When hexagonal Cr1 N6 Nb1 W4 in P-6m2 (collinear AFM, moments changing sign from one (10-10) plane to the next) is calculated with HSE06, the atomic volume is 10.2 Å^3/atom.
We ran r2SCAN on tetragonal Hg1 Mg1 Se2 in P-4m2 (+2.4% (001) biaxial strain) and found that its atomic volume is 28.1 Å^3/atom.
When orthorhombic Rh1 Sb1 Se1 in Pmn2_1 is calculated with r2SCAN, the atomic volume is 20.8 Å^3/atom.
When triclinic O5 Ta1 Te1 in P1 is calculated with r2SCAN, the atomic volume is 12.4 Å^3/atom.
When Ag5Rh2F12 in C2/m is calculated with r2SCAN, the atomic volume is 14.6 Å^3/atom.
We ran r²SCAN+U, at 300 K with vibrations on orthorhombic Cr2 O4 Si1 in Fddd and found that its atomic volume is 11.1 Å^3/atom. In experiments on Cr2 O4 Si1 (Fddd), the volume is 10.89 Å³/atom (diffraction).
We ran r2SCAN on monoclinic F5 K2 Na1 Rb2 in C2/m and found that its atomic volume is 18.8 Å^3/atom.
When cubic Al1 Ni2 Zr1 in Fm-3m is calculated with r2SCAN, the atomic volume is 14.1 Å^3/atom.
When LuCuS2 in P3m1 is calculated with r2SCAN, the atomic volume is 19.4 Å^3/atom. In experiments on LuCuS2 (Pnma), the volume is 20.06 Å³/atom (diffraction).
When tetragonal Ge1 In1 Zr2 in P4/mmm is calculated with PET-OMat-S (machine-learned potential), the atomic volume is 20.7 Å^3/atom.
We ran r2SCAN on Cu7Sn in Fm-3m and found that its atomic volume is 12.8 Å^3/atom.
When PdSbSe in P213 is calculated with r2SCAN, the atomic volume is 21.7 Å^3/atom. Experimentally, it has a volume of 21.02 Å³/atom (diffraction).
We ran HSE06 on orthorhombic Cr2 Mn1 Mo6 W3 in Imm2 and found that its atomic volume is 14.5 Å^3/atom.
When orthorhombic Hf1 Mg1 Sc2 in Cmmm is calculated with optB86b-vdW, the atomic volume is 22.8 Å^3/atom.
When rhombohedral C7 Si5 Ta2 in R3m is calculated with PBEsol, the atomic volume is 11.4 Å^3/atom.
We ran PBEsol on tetragonal Sc1 Y1 Zn2 in P4/mmm and found that its atomic volume is 19.9 Å^3/atom.